Simulation summary

ScPt$_{2}$ (space group Pnma) was studied in r2SCAN, where its unscreened free-carrier plasma energy ħω_p equals 3.60 eV, its minimum principal-axis bare plasma energy ħω_p,min equals 3.41 eV, its lowest plasmon energy equals 11.94 eV, its solar absorptivity of the opaque material equals 44 %, its VLT (10 nm film) equals 22 % and its spectral width of the hyperbolic regime equals 0.00 eV.

Rb$_{2}$GeI$_{2}$Cl$_{2}$ (space group I4/mmm) was studied in r²SCAN+rVV10 shifted to the HSE06 gap, where its long-wavelength refractive index equals 2.12, its electronic contribution to the dielectric constant equals 4.50, its n at 589 nm equals 2.61, its long-wavelength birefringence equals 0.037, its birefringence Δn at 589 nm equals 0.457 and its direct optical absorption onset E$_{onset}$ at 1 μm⁻¹ equals 2.08 eV.

Within r2SCAN, Ir5ZnAl4 (space group P4/mmm) is found to have an Ir-5d N(E$_{F}$) per eV per Ir atom of 0.16, a Zn-3d N(E$_{F}$) per eV per Zn atom of 0.013 and an Al-3p N(E$_{F}$) per eV per Al atom of 0.053.

In$_{3}$GaTe$_{2}$SeS (space group Cm) (+2.25% shear deformation between [001] and [010]) was studied in r²SCAN+D3(BJ), where its mean nearest-neighbour distance equals 2.592 angstrom, its distance from tellurium to the closest atom in its first coordination shell equals 2.664 angstrom and its longest Te–neighbour distance in the first coordination sphere equals 2.836 angstrom.

CoCrF6 (space group P-1) was studied in r²SCAN+U, where its DOS effective mass m$_{d}$* of the conduction band equals 8.0 mₑ, its conduction band effective density of states N$_{c}$ at 300 K equals 5.6e+20 cm^-3, its separation between the lowest conduction band and the next one of the same spin equals 0.20 eV, its separation between the spin-up and spin-down conduction band minima equals 3.76 eV, its effective mass (holes) equals 9.1 mₑ and its m$_{dh}$* equals 8.9 mₑ.

TaZr2SiC4 (space group P3m1) (at 4.5 GPa) was studied in HSE06, where its softest optical mode frequency at q = 0 (negative if unstable) equals 68.52 cm-1.

Within a hybrid's calculation of manganese's light (HSE06 ΔSCF on r²SCAN+U's structure, scaled to measurement), β-Mg$_{2}$SiO$_{4}$ is found to have an E$_{em}$(Mn²⁺) of 1.51 eV.

A neutral hafnium-site vacancy in HfTiSe$_{3}$Te (space group Pm) (cell size N$_{atoms}$ = 24) was studied in optB88-vdW (remark: doubtful: the cell, or its vacuum, may be too small for this result), where its DOS within ~0.4 eV of E$_{F}$ equals 0.354 states/eV per atom.

Within r²SCAN+U+rVV10 and r²SCAN+U, K$_{2}$Mo$_{2}$O$_{5}$(C$_{2}$O$_{4}$)$_{2}$·2H$_{2}$O (space group P2$_{1}$/c) is found to have an electron Fröhlich parameter α$_{e}$ of 16.7 and a ⟨ħω_LO⟩ of 47 meV.

Within PBEsol, BaMgF$_{4}$ (space group Cmc2$_{1}$) is found to have a calculated electronic band gap of 7.0 eV. In the lab, it shows an optical gap of 9.5 eV (absorption onset from transmission and excitation spectra).

Within HSE06, infinite-layer LaNiO$_{2}$ ((001) biaxial strain, ε = -0.8%) (remark: doubtful) is found to have a mean atomic volume of 13 A^3/atom.

Within r2SCAN, YSc$_{2}$In$_{9}$ (space group P4/mmm) is found to have a closest In–In contact distance of 3.17 angstrom, a nearest-neighbour bond length d(Sc–In) of 3.17 angstrom and a nearest-neighbour bond length d(Y–In) of 3.21 angstrom.

CsGdCdO3 (space group Cmcm) was studied in r2SCAN, where its hull distance equals 90 meV per atom, its cohesive energy E$_{c}$ equals 4.58 eV per atom and its D$_{calc}$ equals 6.02 g cm⁻³.

Within r²SCAN+rVV10, the (1-10) surface of C2H6K3O8P (space group P-1) (ending in H (out of HO) over half a plane of H2O2, O (out of HO), H (out of HO), K, half a plane of H2O2, KH, O (out of HO) and O, from the bulk band edges) is found to have a VBM depth below vacuum of 5.6 eV.

an Os contact to CdTe(001) was studied in r2SCAN, where its interfacial energy γ equals 2.66 J/m2.

Ba$_{2}$Pt$_{2}$Zn (space group Fdd2) was studied in r2SCAN, where its spectral width of the hyperbolic regime equals 0.00 eV and its average interband ε₂ between 800 and 2500 nm equals 32.